Y2IrPt3Al4 (P-4m2, #115) | r2SCAN | hyperbolic window width: 0.00 eV | average imaginary part of the interband relative permittivity (800–2500 nm): 34
a-Ba2Ga2O5/GaN insulator-semiconductor interface | r2SCAN (remark: a learned potential made the glass) | ρ (insulator): 5.023 g/cc | ε_∞ of the gate dielectric: 3.243
MgGeAs2 (I-42d) | an optimally tuned hybrid with spin-orbit coupling | theoretical band-gap energy: 1.55 eV
Cs2NaLiZn2O4 (Cm, #8) | HSE06 | theoretical band-gap energy: 3.51 eV
Sc7Ru2Te2 (Imm2, #44) | HSE06 | ΔH_f: -0.78 eV per atom
TiSi on Si(110), with segregated Te | r2SCAN with HSE06 band edges (remark: this method failed its lab check) | n-type Schottky barrier: 0.26 eV | p-type Schottky barrier: 0.85 eV
FeCoPd6 (P4/mmm, #123), at 7.5 GPa | r2SCAN | density of states within about 0.2 eV of the Fermi energy: 0.717 states/eV per atom | spin polarization around the Fermi energy: -51.10 % | maximum local spin moment: 3.451 μ_B
amorphous Ge20Se64S16 (at.%) | r2SCAN+rVV10 (remark: a learned potential made the glass) | mass density (ρ): 3.851 g/cc | Young's modulus E: 12.580 GPa | ⟨CN⟩: 2.397 | average bond length d_avg: 2.334 Å | formation energy per atom: -0.111 eV per atom
Mg5ZnTe6 (P-31m, #162), +1% strain applied along the [0001] axis | PBEsol | strain energy: 0.640 meV per atom | uniaxial stress (tension positive): 0.810 GPa
Li2UNbO6 (P21/c, #14) | r2SCAN+U | E_hull: 42 meV per atom | calculated density: 6.25 g/cc
NaSiP (Cmcm) | r2SCAN | real part of the dielectric function at 633 nm: 8.6 | imaginary permittivity ε″ at 633 nm: 1.3
ordered Hf0.25Zr0.75S2 (R-3m, #166) | r2SCAN+rVV10 | theoretical smallest direct gap: 1.16 eV | bandgap calculated with spin–orbit coupling (SOC): 1.10 eV
LaY2TaO7 (Cmcm, #63), 600 K | r2SCAN | lattice thermal conductivity κ_L of an individual 100 nm crystallite along the a axis: 1.9 W/m·K | intragranular κ_lat along the b axis (grain size 100 nm): 1.7 W/m·K | intragrain lattice thermal conductivity along c for a grain size of 100 nm: 2.5 W/m·K
TaCuSn (P63/mmc, #194) | PET-OMAD-S (machine-learned potential) | volume per atom: 16.5 Å3/atom
CuGa3 (Immm, #71) | r2SCAN | shear modulus: 29.3 GPa | elastic modulus: 78.3 GPa | Poisson's ratio: 0.34 | calculated density: 6.80 g/cc | bulk modulus of elasticity: 79.3 GPa | universal anisotropy: 0.64
PbTe (Cmcm, #63) | r2SCAN+rVV10 | mean Bader effective charge Q_B of Pb: 0.73 e | mean Bader effective charge Q_B of Te: -0.73 e
Lu2Si2O7 (C2/m, #12) | r2SCAN | lattice parameter along the a axis: 6.769 Å | b lattice parameter: 8.855 Å | length of lattice vector c: 4.734 Å | calculated density: 6.201 g/cc | mean nearest-neighbour distance: 1.734 Å | β angle of the conventional unit cell: 102.0 deg [lab value: a = 6.762, b = 8.835, c = 4.711 Å (293 K, X-ray diffraction, on the paper's own axes), density = 6.23 g/cm³ (thortveitite type, monoclinic)]
RbAuTe (P63/mmc), (11-20) surface, 4.7 Å film | MGGAC | E_vac − E_VBM: 4.04 eV
wurtzite ZnSe (P63mc, #186), indium incorporated on the zinc sublattice, growth conditions most conducive to defect formation | r2SCAN with HSE06 band edges (remark: further charges may be stable) | formation energy in the +1 charge state with the Fermi level at the valence band maximum: -1.06 eV | formation energy in the -1 charge state with the Fermi level at the valence band maximum: 3.94 eV
Sr4IrZn3 (Pmm2) | r2SCAN | elastic constant C11: 64.7 GPa | elastic constant C12: 15.7 GPa | elastic constant C13: 24.2 GPa | elastic constant C22: 49.0 GPa | elastic constant C23: 27.0 GPa | elastic constant C33: 35.5 GPa
Al2Se2IBr (Cm, #8) | r2SCAN+rVV10 | ΔH_f: -1.00 eV per atom
Cs3Pu(PO4)2 (C2/m) | r2SCAN+U | number of 5p electrons per cesium atom in filled states: 5.9 | Cs 5p-band center vs. VBM (occupied states): -8.74 eV | number of 6d electrons per plutonium atom in filled states: 1.3 | Pu 6d-band center vs. VBM (occupied states): -5.74 eV | number of 5f electrons per plutonium atom in filled states: 5.2 | Pu 5f-band center vs. VBM (occupied states): -0.49 eV
ordered CoS0.25Te0.75 (P4mm, #99) | PBEsol+DMFT | highest long-lived on-site d-electron moment in the paramagnetic (PM) phase: 0.328 μ_B | instantaneous d-shell moment (maximum over sites): 1.488 μ_B | quasiparticle mass renormalisation: 1.435
Na3ThPu2Se6 (C2/m, #12) | r2SCAN+rVV10 | N(E_F) including spin-orbit coupling: 0.68 per eV per atom